r2SCAN with HSE06 band edges gives the point defect V_W in wurtzite-derived Zn3WN4 (at the chemical potentials of the host's decomposition phases) (remark: further charges may be stable) a defect formation energy with EF halfway between the VBM and CBM of 7.06 eV.

r2SCAN predicts that SnGe3 [P-4m2] has a principal component of the electric field gradient at the tin site of -0.78 ×10²¹ V/m² and an electric field gradient asymmetry η at the tin nucleus of 0.00.

r2SCAN gives millerite (NiS) [R3m] a mean atomic volume of 13.9 Å³ per atom. In the lab, it shows a volume of 14.02 Å³/atom (diffraction).

r2SCAN gives NiFeSe4 [P21/c] a ΔE to next VB (same spin) of 0.11 eV.